First-principles data

With DD-r2SCANH with spin-orbit coupling, we obtain for Bi12TiO20 (I23) (on the r2SCAN structure) a calculated band gap of 3.70 eV. Measurements on it find a band gap of 3.1 eV (optical absorption edge). With r2SCAN+rVV10, we obtain for C₇H₈N₂OS (P2₁/c) a calculated band gap of 2.61 eV.